Computed values

Calculations on rock salt lead monoselenide (space group Fm-3m) with DFT-r2SCAN yield a volume per atom of 29.5 Å³/atom. As measured, it has a volume of 28.67 Å³/atom (298 K, diffraction).

Calculations on Na2BaSiSe4 (space group I-42m) with DFT-r2SCAN yield a volume per atom of 26.5 Å³/atom.

With DFT-r2SCAN, we obtain for La2NpO6 (space group C2/m) a volume per atom of 14.4 Å³/atom.

Calculations on BaMg2P2 (space group P-3m1) with DFT-r2SCAN yield a volume per atom of 25.1 Å³/atom.

Calculations on zinc blende gallium monophosphide (space group F-43m) with GFN1-xTB (tight binding) yield a volume per atom of 22.5 Å³/atom. As measured, it has a volume of 20.24 Å³/atom (diffraction).

With DFT-PBE, we obtain for Rb3MgH5 (space group I4/mcm) a volume per atom of 21.9 Å³/atom. In experiments on Rb3MgH5 (P4/ncc), the volume is 22.23 Å³/atom (diffraction).

Calculations on LiCuIn2Se4 (space group I-4) with DFT-r2SCAN yield a volume per atom of 25.3 Å³/atom.

Calculations on Pt2Sn3 (space group P6_3/mmc) with DFT-PBE yield a volume per atom of 22.3 Å³/atom. Measurements on Pt2Sn3 (P63/mmc) find a volume of 21.08 Å³/atom (diffraction).